Calculated properties

NiGeTaO6 (P42nm) | r2SCAN+U | site moments (Ni) 1.10 μB
Zr6Pd2O (zirconium palladium oxide) (P21/c) | r2SCAN | calculated band gap 0.00 eV
Al2O3 (aluminum oxide) (P21/c) | r2SCAN | mean electron mass 0.41 electron masses
La2Ir5Cu5 (Pmmm) | r2SCAN | energy of formation -0.38 eV per atom
ZnSbAs (P3m1) | RPA@r2SCAN | energy of formation 0.08 eV per atom
Mg6Zn2Sn intermetallic (Immm) | r2SCAN | permittivity at 633 nm (ε1) -24 | permittivity at 633 nm (ε2) 22
Zn2SeS (R3m), at 300 K | r2SCAN | frequency below which heat is carried (50%) 43 cm-1 | frequency below which heat is carried (90%) 90 cm-1
Mg2Ni3Al intermetallic (R-3m) | r2SCAN | colour CIELAB (L*) 81 | colour CIELAB (a*) 4 | colour CIELAB (b*) 8 | colour CIELAB (C*) 9
NaBaAgVSe4 (I-4) | TM (remark: doubtful: it includes the strain energy of another functional's geometry) | energy of formation -0.95 eV per atom
Sr2Sb2S5 (Ima2) | r2SCAN+rVV10 | energy above hull 115 meV/atom | cohesive energy 3.96 eV/atom | density 3.87 g/cm³ | formation energy with spin-orbit coupling -1.193 eV/atom
Co2FeGa intermetallic (Fm-3m) | PBEsol | calculated band gap 0.00 eV [experimental value: band gap 0 eV (metallic, no gap)]
GdVO4 (I41/amd), +1.5% biaxial strain in the (100) plane | mTASK | net moment 1.17 μB per atom
half-Heusler ZrRuTe | r2SCAN | electronic permittivity 15.7 | ionic permittivity 10.2 | refractive index 3.96 | birefringence 0.000 | reflectance below the gap 0.356 | electronic polarisability 12.3 Å³ per formula unit
ordered CeMnSi0.25Ge0.75 (I4mm) | MACE-MPA-0 (machine-learned potential) (remark: without LO-TO splitting) | top optical phonon 297 cm⁻¹
CaRhSi2 (calcium rhodium silicide) (Cmcm) | r2SCAN | field gradient Vzz (Ca) 1.70 ×10²¹ V/m² | field gradient's asymmetry (Ca) 0.08 | quadrupole coupling size (Ca) 1.67 MHz | highest NQR line (Ca) 0.359 MHz | field gradient Vzz (Rh) 5.34 ×10²¹ V/m² | field gradient's asymmetry (Rh) 0.39
wurtzite AlN (P63mc), C on N's site next to interstitial H | HSE06 (remark: shallow levels aren't counted) | lowest stable charge -2 e